rock-salt muriate of potash (KCl) in No. 225 was studied in DFT (PBE), where its mean linear expansion coefficient α at 300 K equals 39.55 ppm/K, its average Grüneisen parameter at 300 K equals 1.597, its isobaric heat capacity C_p at T = 300 K equals 51.44 J/(mol K) and its S(298.15 K) equals 84.90 J/(mol K). In the lab, it shows a linear thermal expansion coefficient of 41.6 10⁻⁶/K (298 to 573 K, thermomechanical analyser), a Grüneisen parameter of 1.392 (rock salt, single crystal, 295 K, ultrasonic pulse), a heat capacity of 50 J/(mol K) and a standard entropy of 82.59 J/(mol K) (sylvite, 298 K).
2H-ScCuO2 in No. 194 was studied in DFT (PBEsol), where its S(298.15 K) equals 90.48 J/(mol K).
cubic Zn4Se3O in No. 215 was studied in DFT (PBEsol), where its mean linear expansion coefficient α at 300 K equals 7.528 ppm/K, its average Grüneisen parameter at 300 K equals 0.883, its isobaric heat capacity C_p at T = 300 K equals 185.76 J/(mol K) and its S(298.15 K) equals 268.56 J/(mol K).
cubic ScAgSn in No. 216 was studied in PET-OMAD-S (machine-learned potential), where its lowest ω_opt(Γ) (< 0 if imaginary) equals 159.3 cm^-1, its mean linear expansion coefficient α at 300 K equals 12.41 ppm/K, its average Grüneisen parameter at 300 K equals 1.655, its isobaric heat capacity C_p at T = 300 K equals 72.87 J/(mol K) and its S(298.15 K) equals 109.86 J/(mol K).